Simulation summary

* Na2CuPd2O6 (space group C2/m): r²SCAN+U average volume per atom 12 A^3/atom
* Zr3Pd3Al2Ga (space group Amm2): r2SCAN average volume per atom 18 A^3/atom
* TaTl3O4 (space group P6_3/m): r²SCANh average volume per atom 25 A^3/atom
* Ag4MgP2 (space group P4_2/mnm): PBEsol average volume per atom 18 A^3/atom
* Ru2TiP3 (space group Pnma): r²SCAN+rVV10 average volume per atom 14 A^3/atom
* NbMo3N4 (space group I4/mmm): PBEsol average volume per atom 10 A^3/atom
* BaYCo2O5 (space group P1): r²SCAN+U average volume per atom 13 A^3/atom [observed: BaYCo2O5 (P4/mmm): volume 12.61 Å³/atom (diffraction)]
* La2Mg2Zn15 (space group R-3m): r2SCAN average volume per atom 17 A^3/atom
* Zn2PtSr2 (space group C2/m): r2SCAN average volume per atom 26 A^3/atom
* SnPbSSe (space group R3m): OFR2 average volume per atom 26 A^3/atom
* Ni2PtCoFe2 (space group P4mm): PET-OMat-S (machine-learned potential) average volume per atom 12 A^3/atom
* C6H4ClN3 (space group P-1), at a pressure of 0.5 GPa: PET-OMAD-S+D3(BJ) (machine-learned potential) average volume per atom 10 A^3/atom [observed: C6H4ClN3 (P-1) at ambient pressure: volume 10.63 Å³/atom (100 K, diffraction)]
* RhRu4FeSc2B2 (space group P4/mbm): r2SCAN average volume per atom 13 A^3/atom
* Bi4Se4I3Cl (space group Cm): PET-OMat-S+D3(BJ) (machine-learned potential) average volume per atom 33 A^3/atom
* C8H26Br6O4S4Te (space group P-1): r²SCAN+rVV10 average volume per atom 13 A^3/atom
* chalcocyanite (CuSO4): PBE average volume per atom 12 A^3/atom [observed: volume 11.36 Å³/atom (diffraction)]